DFT results

r2SCAN+rVV10 predicts that Li<sub>5</sub>Ge<sub>2</sub> (R-3m) has a net moment of 0.00 μB/atom.

r2SCAN+U+rVV10 gives Tl<sub>2</sub>CuVCl<sub>6</sub> (P-3m1) a net moment of 0.20 μB/atom.

r2SCAN predicts that Ir2FeAl (Fm-3m) has a net moment of 1.14 μB/atom.

r2SCAN+rVV10 predicts that RaOs<sub>2</sub>F<sub>12</sub> (P-1) has a net moment of 0.00 μB/atom.

PBEsol+SOC predicts that karelianite (V<sub>2</sub>O<sub>3</sub>) (-3.6% biaxial strain in the (10-10) plane) has a net moment of 0.49 μB/atom.

r2SCAN gives ScHfAl<sub>2</sub> (P4/mmm) a net moment of 0.00 μB/atom.

TM predicts that BaSrScFeO6 (No. 216) has a net moment of 0.30 μB/atom.

r2SCAN+U gives BaLaFeMoO<sub>6</sub> (Amm2) a net moment of 0.00 μB/atom.

r2SCAN+U predicts that CsTl<sub>2</sub>FeF<sub>6</sub> (P2<sub>1</sub>/c) has a net moment of 0.00 μB/atom.

r2SCAN predicts that Ce<sub>2</sub>MgSi<sub>2</sub> (P4/mbm) has a net moment of 0.20 μB/atom.

PBEsol predicts that UCu<sub>2</sub>Si<sub>2</sub> (P4/nmm) has a net moment of 0.43 μB/atom. When UCu2Si2 (I4/mmm) is measured, the net moment is 0.35 μB/atom (at 2 K, by magnetisation measurements, on a single crystal).

HSE06 gives MgSnN<sub>2</sub> (Pbam) a net moment of 0.00 μB/atom.

PBEsol gives Mn<sub>2</sub>Al<sub>3</sub>Ga<sub>3</sub> (C222) a net moment of 0.46 μB/atom.

r2SCAN predicts that Ag2Ga2TeSe3 (C2) has a net moment of 0.00 μB/atom.

r2SCAN gives ScHf<sub>3</sub>Ti<sub>2</sub> (P-62m) a net moment of 0.00 μB/atom.

r2SCAN predicts that Na<sub>4</sub>Au<sub>3</sub>Al (I4/mcm) has a net moment of 0.00 μB/atom.

PBEsol gives MnIrPtAu (Pmmm) (on the lattice of TiIrPtAu) a net moment of 0.98 μB/atom.

TASK gives D03 Fe<sub>3</sub>Ga a net moment of 1.95 μB/atom.

r2SCAN+rVV10 predicts that Ni3Se4 (R-3m) has a net moment of 0.00 μB/atom.

r2SCAN predicts that TlBe2PuF8 (R-3) has a net moment of 0.42 μB/atom.

r2SCAN+rVV10 predicts that Bi<sub>2</sub>CuInO<sub>6</sub> (C2/m) has a net moment of 0.00 μB/atom.

LDA gives CuNi<sub>5</sub>Zn<sub>2</sub> (I4/mmm) a net moment of 0.00 μB/atom.

r2SCAN+U predicts that Li<sub>2</sub>MnV(P<sub>2</sub>O<sub>7</sub>)<sub>2</sub> (P1) has a net moment of 0.27 μB/atom.

HSE06 predicts that Cu<sub>2</sub>HfO<sub>3</sub> (Cm) has a net moment of 0.00 μB/atom.

r2SCAN+U gives C-type CrP3O9 (Cc) a net moment of 0.23 μB/atom.

r2SCAN+rVV10 gives KMgP (P4/nmm) a net moment of 0.00 μB/atom.

r2SCAN+U gives Sr<sub>3</sub>ScCrO<sub>6</sub> (R-3c) a net moment of 0.00 μB/atom.

HSE06 predicts that alpha-Sr<sub>2</sub>VO<sub>4</sub> (+1.5% biaxial strain in the (001) plane) has a net moment of 0.14 μB/atom.

r2SCAN gives TaNi<sub>3</sub>Pt<sub>4</sub> (I4/mmm) a net moment of 0.00 μB/atom.

r2SCAN gives Sc<sub>6</sub>MnZnN<sub>2</sub> (R32) a net moment of 0.45 μB/atom.

r2SCAN predicts that Pd2SnGe (Pbcm) has a net moment of 0.00 μB/atom.

r2SCAN+U gives Bi<sub>2</sub>Fe<sub>4</sub>O<sub>9</sub> (Pbam) a net moment of 0.00 μB/atom.